Simulation summary

Mn3Zn2O8 [Pmn2_1] by r2SCAN+U → conduction-band effective mass 1.80 mₑ
SnHgAg2S2Te2 [Fmm2] by HSE06 → formation energy per atom -0.25 eV atom⁻¹
NiLaO6Br [P312], uud spin arrangement by TASK → highest spin magnetic moment among all atomic sites 1.731 μ_B
3C-silicon carbide [F-43m], H–Al defect pair (H_i–Al_Si) by HSE06 → pairing energy (Al_Si[-1] + H_i[+1] ⇌ (Al_Si–H_i)[0], > 0 is attractive) 1.20 eV
Al4RhEu2Ge2 [I4/mmm] by r2SCAN → 3p-projected electron count per Al site in the occupied bands 1.9, mean energy of the filled aluminum 3p states measured from the Fermi level -3.77 eV, 4s-projected electron count per Ge site in the occupied bands 1.3, mean energy of the filled germanium 4s states measured from the Fermi level -8.46 eV, 4p-projected electron count per Ge site in the occupied bands 2.9, mean energy of the filled germanium 4p states measured from the Fermi level -2.58 eV
La3Co2Cu [P21/c] by r2SCAN → 3d-projected electron count per Cu site in the occupied bands 9.7, mean energy of the filled copper 3d states measured from the Fermi level -3.15 eV
BaAgAuSn2 [I-4m2] by r2SCAN → bare intraband plasma frequency ħω_p 5.05 eV, minimum Drude plasma frequency over polarization directions 4.74 eV, energy of the lowest plasmon mode 10.33 eV, solar-weighted absorptance of an optically thick sample 45 %, visible light transmission (VLT) through a 10 nm film 27 %, hyperbolic spectral bandwidth Δ(ħω) 0.00 eV
ThCr2Si2-type BaPd2As2 [I4/mmm] by r2SCAN → a 4.500 Å, unit-cell edge length c 10.506 Å [experiment: a = 4.489, c = 10.322 Å (ThCr2Si2-type tetragonal, single crystal, 300 K, powder X-ray diffraction)]
Ag3Ir [Pm-3m] by WC → formation energy per atom 0.41 eV atom⁻¹
Cmcm TiSi2(010) on P4/mmm TiAlN2(001) [rock salt (100)] by r2SCAN+rVV10 → work per unit area to separate the interface into two free surfaces 2.63 J/m², minimum atom–atom distance between film and substrate 2.63 Å, Φ(TiSi2) − Φ(TiAlN2) 3.63 eV
Ag3LaSe3 [R-3] by HSE06+SOC → undoped conductivity σ along lattice vector a divided by scattering time τ at 900 K 8.3e-05 ×10¹⁸ per Ω m s, σc/τ (undoped, 900 K) 0.00011 ×10¹⁸ per Ω m s
cubic ScRh3(100)/monoclinic NdSe2(100) interface by r2SCAN+rVV10 with HSE06 band edges (remark: this method failed a lab check: a barrier's change between two metals on one substrate; 4f levels left out) → electron Schottky barrier -0.102 eV, hole Schottky barrier 0.546 eV
Y2Si3O3N4 [P-42_1m] by r2SCAN → me* (∥ ab) 0.72 mₑ, electron mass parallel to the c-axis 0.80 mₑ
Ni2MgTb2 [P4/mbm] by r2SCAN+rVV10 → calculated density 7.71 g/cm³, formation energy ΔEcp relative to the most competing phases 6 meV atom⁻¹, DOS(EF) 0.72 per eV per atom
K3BAs2 [C2/c] by r2SCAN+rVV10 shifted to the HSE06 gap → n (E ∥ b, λ = 589 nm) 2.08, principal index of refraction at λ = 589 nm with vibration direction 50° from c 2.08, refractive index at 589 nm in a direction 28° from the a axis 3.24
orthorhombic CsCuO(010)/hexagonal Zr2N2S(0001) interface by r2SCAN+rVV10 with HSE06 band edges → valence band offset of CsCuO with respect to Zr2N2S 0.77 eV, conduction band offset of CsCuO with respect to Zr2N2S 1.52 eV
Bi2VZr3Nb3 [P-62m] by r2SCAN → volume 20.9 A^3/atom
BaCeAs2O8 [P-3] by HSE06 → computed minimum direct band gap 3.39 eV, computed band gap including spin-orbit coupling 3.25 eV, computed minimum direct band gap with spin-orbit coupling 3.26 eV
P2S3 [Pmn21] by r2SCAN+rVV10 shifted to the HSE06 gap → refractive index na at 589 nm 2.71, n (E ∥ b, λ = 589 nm) 2.31, RI at 589 nm (along c) 2.55
chromium diboride [P6_3/mmc] by PBEsol → lowest ω_opt(Γ) (< 0 if imaginary) 158.3 1/cm
Sc12In3Al [P4/mmm] by r2SCAN → 11 component of the elastic stiffness tensor in Voigt notation 113 GPa, 12 component of the elastic stiffness tensor in Voigt notation 42.8 GPa, 13 component of the elastic stiffness tensor in Voigt notation 42.8 GPa, 33 component of the elastic stiffness tensor in Voigt notation 112 GPa, 44 component of the elastic stiffness tensor in Voigt notation 51.5 GPa, 66 component of the elastic stiffness tensor in Voigt notation 52.5 GPa
AgZn2InS4 [I-42m] by AMSET without the carriers' screening of phonons (r2SCAN's bands fitted to HSE06's, with spin-orbit coupling) → AMSET-calculated electron mobility μe at 600 K 94 cm²/(V s), maximum n-type power factor at 600 K (AMSET) 4.0 μW/(cm K²), S (AMSET, ne = 10¹⁹ cm⁻³, T = 600 K) -184 uV/K, maximum n-type thermoelectric figure of merit at 600 K for an assumed κL 0.20, electron drift mobility along the second-best axis at T = 600 K from AMSET 93 cm²/(V s), intrinsic electron–polar-phonon scattering rate at 600 K 85.9 per ps
NaBaYB2O6 [R-3] by r2SCAN → electron effective mass for density of states calculations 0.53 mₑ, 300 K effective density of conduction-band states NC 9.7e+18 cm^-3, energy of the next conduction band above the lowest one 1.00 eV, mh* 2.5 mₑ, density of states effective mass of holes 3.1 mₑ, VB effective density of states at 300 K 1.4e+20 cm^-3
vanadium dioxide(M1) [P2_1/c] by r2SCAN+U → axial strain εa (%) at a volume strain of 1% 0.33, Δb/b (%) per 1% ΔV/V 0.38, percent c-axis strain at 1% volumetric strain 0.31
La2AlCrO6 [C2/m], at 300 K by r2SCAN+U → median mean free path of heat-carrying phonons 12 nm, median vg (heat carriers) 3.2 km/s, median relaxation time τ of the heat carriers 4.1 ps
Mn2Ti3V(PO4)6 [P1] by r2SCAN+U → energy above the hull (EAH) 0.0 meV atom⁻¹, calculated density 3.25 g/cm³
NbHf2ScC3N [R3m], isolated Cu solute atom by r2SCAN → Cu solution enthalpy 2.82 eV, ΔH_sol(Cu) at saturation 2.82 eV, V(cell with one Cu solute) − V(pristine cell) 9.0 Å³, enthalpy of solution at saturation relative to that from the pure element 0.00 eV
FeRbAs2O7 [P-1] by r2SCAN+U → energy offset ΔE to the next same-spin valence band 0.00 eV
Na4SnO3 [Cc] by r2SCAN → computed band gap 2.13 eV
Ag2MnFe2(PO4)3 [C2/c] by r2SCAN+U → average QTAIM atomic volume of Ag 17.9 Å³, average QTAIM atomic volume of Mn 10.2 Å³, average QTAIM atomic volume of Fe 8.5 Å³, average QTAIM atomic volume of P 2.7 Å³, average QTAIM atomic volume of O 13.0 Å³
AlAsSiS, Ga-for-Al substitution (Ga_Al) in a sheet, 1/12 substitution by GAM (remark: doubtful) → valence band maximum below the vacuum level 5.68 eV
LaPtAg [Cmcm] by r2SCAN → real part of the dielectric constant at a wavelength of 633 nm 2.6, dielectric loss factor ε″ at 633 nm wavelength 15